We ran r²SCAN on Rh<sub>8</sub>Ca<sub>4</sub>P<sub>7</sub> (No. 11) and found that its states at the Fermi level per eV per atom of its element (Ca 3d) is 0.32, its states at the Fermi level per eV per atom of its element (Rh 4d) is 0.46 and its states at the Fermi level per eV per atom of its element (P 3p) is 0.34. When Al<sub>4</sub>InPt<sub>3</sub>Y<sub>2</sub> (No. 115) is calculated with r²SCAN, the unscreened plasma energy of free electrons is 4.79 eV, the least unscreened plasma energy over polarisations is 2.92 eV, the lowest plasmon is 15.01 eV, the plasmonic quality −ε1/ε2 at 633 nm is 0.68, the sunlight absorbed by an opaque piece is 38 % and the daylight through a 10 nm film is 37 %. We ran r²SCAN on L10 CuNi and found that its states at the Fermi level is 0.92 per eV per atom. When L12 Al<sub>3</sub>Sc is calculated with vdW-DF-cx, the bulk modulus is 90 GPa. In experiments on it, the bulk modulus is 91.5 GPa (L12 ordered cubic, 298 K). We ran RPBE on the (100) surface of antiperovskite Pr3InN (Pm-3m) (slab: large) and found that its adsorption energy of N by RPBE is -1.83 eV. We ran r²SCAN on YbHgSn (P63mc) and found that its plasma frequency is 2.22 eV, its rms Fermi velocity is 4.55 ×10⁵ m/s, its resistivity times mean free path is 48.4 ×10⁻¹⁶ Ω m², its lowest plasma frequency is 1.49 eV, its highest plasma frequency is 2.50 eV and its resistivity times mean free path along best axis is 39.0 ×10⁻¹⁶ Ω m². We ran r²SCAN on InCu<sub>3</sub>Pd<sub>12</sub> (No. 123) and found that its reflectance (450 nm) is 62 %, its reflectance (550 nm) is 65 %, its reflectance (633 nm) is 68 % and its reflectance (650 nm) is 68 %. When V<sub>Se</sub> (q = 0) in alpha-Bi<sub>2</sub>O<sub>5</sub>Se (No. 39) (Se-rich) is calculated with r2SCAN+rVV10, the change of net moment is 0.0 μB. We ran HSE on Zn<sub>3</sub>PbTe<sub>4</sub> (No. 121) and found that its energy of formation is -0.5 eV/atom. When Sc3Co4Ga2 (C2/m) is calculated with r²SCAN, the plasma frequency is 2.97 eV, the rms Fermi velocity is 2.96 ×10⁵ m/s, the resistivity times mean free path is 19.3 ×10⁻¹⁶ Ω m², the lowest plasma frequency is 2.06 eV, the highest plasma frequency is 4.03 eV and the resistivity times mean free path along best axis is 11.6 ×10⁻¹⁶ Ω m². When InLaSr<sub>2</sub>Se<sub>5</sub> (No. 36) is calculated with r2SCAN+rVV10 shifted to the HSE06 gap, the refractive index at long wavelengths is 2.52, the electronic permittivity is 6.37, the refractive index at 589 nm is 2.79, the birefringence at long wavelengths is 0.091, the birefringence at 589 nm is 0.131 and the onset of direct absorption at 1 per μm is 2.25 eV. When Ga<sub>4</sub>InZn<sub>3</sub>Sr<sub>2</sub> (No. 115) is calculated with r²SCAN, the states at the Fermi level per eV per atom of its element (Sr 4d) is 0.31, the states at the Fermi level per eV per atom of its element (Zn 3d) is 0.012, the states at the Fermi level per eV per atom of its element (In 5s) is 0.031, the states at the Fermi level per eV per atom of its element (In 5p) is 0.15, the states at the Fermi level per eV per atom of its element (Ga 4s) is 0.039 and the states at the Fermi level per eV per atom of its element (Ga 4p) is 0.40. We ran r2SCAN+rVV10 on C<sub>12</sub>H<sub>10</sub>BrN<sub>3</sub>O<sub>2</sub>S (No. 2) and found that its hole mass (at 16° from [1−1−1]) is 1.7 m_e, its hole mass (at 21° from [111]) is 6.5 m_e and its hole mass (at 21° from [01−1]) is 32 m_e. When CsSrH2F (P4/mmm) (at 1.5 GPa) is calculated with HSE, the lowest optical phonon at the zone centre (negative if imaginary) is 51.19 cm⁻¹. We ran r²SCAN on In<sub>3</sub>Fe (No. 136) and found that its magnetisation is 0.27 T and its spin polarisation at Fermi level is 84 %. We ran r2SCAN and r2SCAN+rVV10 on ScSbTe3 (Pnma) and found that its electronic permittivity is 12.8, its ionic permittivity is 13.9, its refractive index is 3.58, its birefringence is 0.351, its reflectance below the gap is 0.318 and its electronic polarisability is 30.9 Å³ per formula unit.